Crystal	Symmetry	Case	Functional	Remark	Theoretical energy band gap [eV]	experiment
tetragonal Al₂Au₇Zn	I4/mmm	-	r²SCAN	-	0.00	-
chalcopyrite AgGaS₂	-	+3% [100] uniaxial strain	GLLB-SC	-	2.30	unstrained AgGaS2 (I-42d): band gap 2.62 eV (298 K)
hexagonal I₇Ta₃Te	P6₃mc	-	HSE06+D3	-	1.20	-
tetragonal CS₂	P4₂/mnm	at p = 4.5 GPa	AK13	-	2.57	-
trigonal AgO₆OsTa	P312	+2% (0001) biaxial strain	HSE	-	0.00	-
AgHfTi2Se6	P-31m	-	r²SCAN	-	0.00	-
orthorhombic Cd₂Te₃Zn	Imm2	-	DD-r2SCANH	-	1.95	-
GeC6As2H18Cl4	P21/c	-	DD-r2SCANH with spin-orbit coupling	-	5.41	-
monoclinic Ag₂GaInSe₂Te₂	C2	(100) surface plane, 15.6-Å-thick slab	r2SCAN+D4	-	0.49	-
tetragonal In₂STe₂	I4₁md	-	HSE	-	1.86	-
tetragonal AlCuPt₂	P4mm	-	HSE03	-	0.00	-
Pt2Pd3Cu	P4/mmm	-	HSE	-	0.00	-
cubic O₆RuSr₂Ti	Fm-3m	-	HSE	-	0.34	-
triclinic C₁₂H₂₄N₂S₂	P-1	-	HSE06+D3(BJ)	-	2.98	-
monoclinic K₄O₄Re	C2/m	-	HSE	-	1.57	-
Hf2TiSiO8	I-4m2	-	r2SCAN0	-	6.58	-
Al6P3AsSb2	P3m1	-	r2SCAN+SOC	-	0.39	-
Gd4RuCd	F-43m	-	r²SCAN	-	0.00	-
orthorhombic Cl₃FRb₂V	Immm	+0.8% [001] uniaxial strain	HSE	not the ground state	3.23	-
rhombohedral Na₆O₆Po	R-3	-	HSE	-	2.79	-
Ga3P2Sb	Cm	-	HSE12	-	0.89	Ga3P2Sb (alloy, F-43m): band gap 1.65 eV (film)
Cu2CdGeTeSe3	I-42m	random alloy	HSE	-	0.80	-
Cu5Al3	Cmmm	on the lattice of Ag5Al3	LDA (VWN)	-	0.00	-
monoclinic AlIn₃NP₃	Cm	-	HSE	-	0.19	-
trigonal CdTe₅Zn₄	P3m1	-	DD-RSH-CAM	-	2.17	-
monoclinic FO₃SeY	P2₁/m	-	HSE	-	5.49	-
trigonal Fe₂ORh	P3m1	-	r²SCAN	-	0.00	-
tetragonal GaMoRh₂	I4/mmm	-	TASK	-	0.00	-
orthorhombic LaGaO3	Pnma	on the r2SCAN structure	r2SCAN0	-	6.68	band gap 4.4 eV
zinc-blende CSn	-	-	HSE06+D3	-	1.80	-
orthorhombic CrFeNb	Amm2	-	r²SCAN	-	0.00	-
rock-salt CsBr	Fm-3m	-	GW (G₀W₀@HSE06)	-	7.15	CsBr (Pm-3m): band gap 7.3 eV